Computed values

V6MnGe (Pm-3) | r²SCAN | interband ε2 (0.5 eV) 95 | interband ε2 (0.75 eV) 84 | interband ε2 (1 eV) 66 | interband ε2 (1.25 eV) 57 | interband ε2 (1.5 eV) 50 | interband ε2 (2 eV) 29
TaSe2I2 (C2/m) | r2SCAN+rVV10 | quadrupole coupling size (I) 680 MHz | highest NQR line (I) 186 MHz
MgZr2Au2 (P4/mbm) | r²SCAN | reflectance (450 nm) 54 % | reflectance (550 nm) 53 % | reflectance (633 nm) 57 % | reflectance (650 nm) 58 %
3R-MoS2 | r2SCAN+rVV10 | volume 18.0 Å³ per atom; vs observed: volume = 17.61 Å³/atom (diffraction)
Fr3YbF6 (R-3m) | r²SCAN | mean Bader basin volume (Fr) 40.9 Å³ | mean Bader basin volume (Yb) 12.1 Å³ | mean Bader basin volume (F) 17.7 Å³
Rb2MgVBr6 (R-3m) | r2SCAN+U+rVV10 | field gradient Vzz (V) -0.028 ×10²¹ V/m² | field gradient's asymmetry (V) 0.09 | quadrupole coupling size (V) 0.036 MHz | highest NQR line (V) 0.008 MHz
Li3Cr3SiO8 (R-3m) | r2SCAN+U | electrons per atom (filled shells, Cr 3d) 4.1 | band centre from the valence band top (filled shells, Cr 3d) -2.21 eV | electrons per atom (filled shells, Si 3p) 0.8 | band centre from the valence band top (filled shells, Si 3p) -5.64 eV | electrons per atom (filled shells, O 2p) 5.1 | band centre from the valence band top (filled shells, O 2p) -3.61 eV
Hf2TiNi(110) surface (P4/mmm), 4.4 Å thin film | r2SCAN+rVV10 | density of states within about 0.2 eV of the Fermi level 0.940 states/eV per atom
Ba2Co(BO3)2 (C2/m) | HSE06 | calculated band gap 4.69 eV
ScSiSe3 (R-3), As-for-Se substitution (AsSe) | HSE06 | transition level above valence band (+1/0) 0.81 eV | transition level below conduction band (+1/0) 1.22 eV | transition level above valence band (0/-1) 1.12 eV | transition level below conduction band (0/-1) 0.91 eV
CaCeInCl6 (P-31c) | r2SCAN+U shifted to the HSE06 gap | onset of direct absorption at 1 per μm 5.29 eV | calculated onset above band gap 0.89 eV | onset of direct absorption at 10 per μm 6.65 eV | direct absorption at 589 nm 0.00 per μm | efficiency of an ideal solar cell 0.5 μm thick by direct absorption 0.0 %
diamond cubic Si (Fd-3m), C–Na defect pair (C(Si)–Na(i)) | HSE06 (remark: the host may rearrange around C_Si–Na_i(-1)) | net spin moment (charge -1) 0 μB
ScSbSe3 (P21/m), +1% [100] uniaxial strain | r2SCAN+D3(BJ) | lowest optical phonon at the zone centre (negative if imaginary) 52.06 cm⁻¹
RbUOBr4 (C2/m) | r2SCAN+rVV10 | volume 30.6 Å³ per atom
Ca3Ag2F8 (P2/m) | r²SCAN | hole mass (along a) 9.4 m_e | hole mass (along b) 13 m_e
Mo2Ni3Pt4 (C2/m) | r²SCAN | unscreened plasma energy of free electrons 3.50 eV | least unscreened plasma energy over polarisations 2.68 eV | sunlight absorbed by an opaque piece 33 % | daylight through a 10 nm film 7 % | width of hyperbolic range 0.00 eV | mean interband ε2 from 800 to 2500 nm 59